| Formula | Symmetry | Case | experiment | Functional | Remark | Result |
|---|---|---|---|---|---|---|
| USb₂O₆ | C2/m | - | - | r2SCAN+rVV10 | - | crystal density 7.26 g/cm³; energy above the lowest-energy combination of other phases 7 meV per atom; crystal binding energy relative to isolated atoms 5.47 eV atom⁻¹ |
| NbFe₃Ni₁₂ | P4/mmm | - | - | r2SCAN | - | crystal density 8.97 g/cm³; energy above the lowest-energy combination of other phases 23 meV per atom; crystal binding energy relative to isolated atoms 4.91 eV atom⁻¹; N(E_F) 0.56 per eV per atom |
| Ba₂TiTaO₆ | Fm3̄m | - | - | r2SCAN | - | crystal density 7.492 g/cm³; average nearest-neighbor distance 2.189 angstrom; a-axis lattice constant 8.100 angstrom; mean Ti-site bond distance (CN = 6) 2.032 angstrom |
| non-crystalline Se₀.₅₃Sb₀.₂₁In₀.₂Ge₀.₀₆ | - | - | - | r2SCAN+rVV10 | a learned potential made the glass | mass per unit volume 5.436 g/cm³; Young's modulus (Y) 27.208 GPa; mean coordination number 3.273; average distance between bonded atoms 2.692 angstrom; formation energy per atom -0.334 eV atom⁻¹ |
| Cu₂HgGeTe₂S₂ | C2 | - | - | r2SCAN+rVV10 | - | crystal density 6.33 g/cm³; energy above the lowest-energy combination of other phases 55 meV per atom; crystal binding energy relative to isolated atoms 3.26 eV atom⁻¹ |
| CaNi5 | P6/mmm | no spin | CaNi5 (P6/mmm): density 6.5 g/cm³ | r2SCAN | - | crystal density 6.97 g/cm³; crystal binding energy relative to isolated atoms 4.27 eV atom⁻¹; N(E_F) 1.229 per eV per atom |
| Tl₇Bi₅ | Cm | - | - | r2SCAN+rVV10 | - | crystal density 10.96 g/cm³; energy above the lowest-energy combination of other phases 45 meV per atom; crystal binding energy relative to isolated atoms 2.39 eV atom⁻¹; N(E_F) 0.41 per eV per atom |
| BiCuMnGeO6 | Pnma | - | - | r2SCAN+U | - | crystal density 6.50 g/cm³; energy above the lowest-energy combination of other phases 62 meV per atom |
| non-crystalline zirconium hafnium silicon oxynitride (Zr₀.₈₁Hf₀.₁₄Si₀.₀₅O₀.₈N₀.₈) | - | - | - | r2SCAN+rVV10 | a learned potential made the glass | mass per unit volume 6.156 g/cm³; Young's modulus (Y) 156 GPa; average cation CN 5.92; average distance between bonded atoms 2.148 angstrom; formation energy per atom -2.61 eV atom⁻¹ |
| K₃Mn₂O₈ | R3̄m | - | - | r2SCAN+U | - | crystal density 2.95 g/cm³; energy above the lowest-energy combination of other phases 43 meV per atom; N(E_F) 0.29 per eV per atom |
| SrCaYBiO₆ | P1̄ | - | - | r2SCAN | - | crystal density 6.04 g/cm³; energy above the lowest-energy combination of other phases 3 meV per atom; crystal binding energy relative to isolated atoms 5.40 eV atom⁻¹ |
| amorphous Mg50Si50 oxynitride with 36% N | - | - | - | a learned potential | - | density (d) 2.807 g/cm³; number density n 84.157 atoms/nm³; average cation coordination 4.393 |
| non-crystalline Se₀.₆₉Sb₀.₂₁As₀.₁ | - | - | - | r2SCAN+rVV10 | a learned potential made the glass | volumetric mass density 4.86 g/cm³ |
| aluminium sulfide (Al₂S₃) | R3̄c | - | density 2.36 g/cm³ (γ); Al2S3 (P61): cohesive energy 4.59 eV per atom (heats of formation) | r2SCAN | - | crystal density 2.90 g/cm³; crystal binding energy relative to isolated atoms 4.41 eV atom⁻¹ |
| corderoite (Hg₃S₂Cl₂) | - | - | density 6.827 g/cm³ (corderoite, from X-ray cell), a = 8.905 Å | HSE06 | - | crystal density 6.446 g/cm³; average nearest-neighbor distance 2.559 angstrom; a-axis lattice constant 9.123 angstrom; mean S-site bond distance (CN = 3) 2.414 angstrom |
| In₂NAs | P3m1 | - | - | r2SCAN | - | crystal density 5.934 g/cm³; average nearest-neighbor distance 2.380 angstrom; a-axis lattice constant 3.578 angstrom; cell parameter along the c axis 16.08 angstrom; average first-shell bond length around the As site 3.267 angstrom |
| NaCuMn2Se3 | Cmcm | - | - | r2SCAN | - | crystal density 4.63 g/cm³; energy above the lowest-energy combination of other phases 37 meV per atom; crystal binding energy relative to isolated atoms 3.57 eV atom⁻¹ |
| non-crystalline Si₀.₇₄Y₀.₂₁Ti₀.₀₅O₁.₉ | - | - | - | a learned potential | - | density (d) 2.832 g/cm³; number density n 68.426 atoms/nm³; average cation coordination 4.494 |
| non-crystalline Hf₀.₆₈Ta₀.₃₂O₂.₁₆ | - | - | - | r2SCAN+rVV10 | a learned potential made the glass | volumetric mass density 9.09 g/cm³ |
| non-crystalline zirconium hafnium oxide (Zr₀.₉Hf₀.₁O₂) | - | - | - | r2SCAN+rVV10 | a learned potential made the glass | volumetric mass density 5.98 g/cm³ |
| Ni2RhSb2Te2 | P-3m1 | - | - | r2SCAN | - | crystal density 8.00 g/cm³; energy above the lowest-energy combination of other phases 28 meV per atom; crystal binding energy relative to isolated atoms 3.81 eV atom⁻¹; N(E_F) 0.32 per eV per atom |
| monoclinic InGaO₃ | C2/m | - | - | r2SCAN | - | crystal density 6.26 g/cm³; energy above the lowest-energy combination of other phases -1 meV per atom; crystal binding energy relative to isolated atoms 4.72 eV atom⁻¹ |
| Cu₂MoO₄ | Fddd | - | - | r2SCAN+U | - | crystal density 4.19 g/cm³; energy above the lowest-energy combination of other phases 76 meV per atom |
| Sr₃IrC₃P₂N | Pm | - | - | HSE06 | - | crystal density 4.346 g/cm³; average nearest-neighbor distance 1.924 angstrom; a-axis lattice constant 9.228 angstrom; lattice parameter b 5.664 angstrom; cell parameter along the c axis 9.290 angstrom; ∠(a, c) of the conventional cell 116.8 ° |